## zinc-blende GaP (F-43m), +0.8% biaxial strain in the (001) plane
PET-OMAD-S (machine-learned potential) results
average κL at 300 K: 96.67 W/(m·K)
lattice thermal conductivity perpendicular to the c axis at 300 K: 97.50 W/(m·K)
phonon thermal conductivity along the c-axis at 300 K: 95.00 W/(m·K)
mean κ_lat of the monoisotopic crystal at T = 300 K: 107.2 W/(m·K)
experiment: GaP (F-43m): thermal conductivity = 0.77 W/(cm K) (300 K, n-type); unstrained GaP (F-43m): thermal conductivity = 110 W/(m K) (300 K), thermal conductivity = 110 W/(m K) (300 K)